Computed values

With PBEsol, we obtain for monoclinic La4AlGa3 [Cm] (+2% biaxial strain in the (001) plane) a volume of 27.5 Å³/atom.

With r2SCAN, we obtain for trigonal Sr3Ga3NbSi2O14 [P321] a nearest neighbours (Si–O) of 1.60 Å, a nearest neighbours (Ga–O) of 1.83 Å, a nearest neighbours (Nb–O) of 1.99 Å and a nearest neighbours (Sr–O) of 2.50 Å.

Calculations on iron substituting for tin (Fe_Sn) in orthorhombic Ag2SnTeS2 [Imm2] (in the growth that favours it most) with r2SCAN+rVV10 with HSE06 band edges (remark: further charges may be stable) yield a formation energy with Fermi level at valence band top (charge +1) of 1.06 eV, a formation energy with Fermi level at valence band top (charge 0) of 1.20 eV, a formation energy with Fermi level at valence band top (charge -1) of 1.29 eV and a formation energy with Fermi level at valence band top (charge -2) of 2.55 eV.

Calculations on orthorhombic PrOs2B2 [Fddd] with r2SCAN yield an electrons per atom (filled shells, Pr 5d) of 2.0, a band centre from the Fermi level (filled shells, Pr 5d) of -2.71 eV, an electrons per atom (filled shells, Os 5d) of 6.9, a band centre from the Fermi level (filled shells, Os 5d) of -2.83 eV, an electrons per atom (filled shells, B 2p) of 2.5 and a band centre from the Fermi level (filled shells, B 2p) of -3.57 eV.

Calculations on rhombohedral Zn2Ga2O5 [R3m] (-3% biaxial strain in the (10-10) plane) with MACE-MPA-0 (machine-learned potential) yield a lowest optical phonon at the zone centre (negative if imaginary) of 55.37 cm⁻¹.

Calculations on trigonal Ba3TiSn2O9 [P-3m1] with r2SCAN yield a strongest infrared line of 231 cm-1, a strongest infrared line's intensity of 7382 km/mol, a total infrared intensity of 17019 km/mol and a highest polar longitudinal frequency of 752 cm-1.

With r2SCAN, we obtain for monoclinic Ba6O5F [C2/m] a plasma frequency of 2.87 eV, a rms Fermi velocity of 6.01 ×10⁵ m/s, a resistivity times mean free path of 36.6 ×10⁻¹⁶ Ω m², a lowest plasma frequency of 2.69 eV, a highest plasma frequency of 3.07 eV and a resistivity times mean free path along best axis of 32.6 ×10⁻¹⁶ Ω m².

Calculations on orthorhombic B6O [Cmcm] with r2SCAN yield a density of 2.63 g/cm³, an energy above competing phases of -41 meV/atom and a cohesive energy of 6.47 eV/atom. In the lab, B6O (B4C type, R-3m) shows a density of 2.65 g/cm³ (powder, calculated from cell for B12O2, X-ray density).

Calculations on monoclinic Cu2SO4 [C2/c] with r2SCAN shifted to the HSE06 gap yield an onset of direct absorption at 1 per μm of 3.81 eV, a calculated onset above band gap of 0.77 eV, an onset of direct absorption at 10 per μm of 4.37 eV, a direct absorption at 589 nm of 0.00 per μm and an efficiency of an ideal solar cell 0.5 μm thick by direct absorption of 0.6 %.

Calculations on Cs3PrHo2S6 [C2/m] with r2SCAN+rVV10 yield an electron effective mass of 0.49 m_e.

Calculations on monoclinic NaCaTiTaO6 [Pc] with r2SCAN yield a formation energy of -3.16 eV/atom.

Calculations on monoclinic Cs3Y2I9 [C2/c] with an estimate of Ce³⁺'s light (PBEsol ΔSCF and a learned potential's force constants, scaled to measurement) yield an estimated energy of Ce³⁺'s 5d-4f emission of 2.87 eV.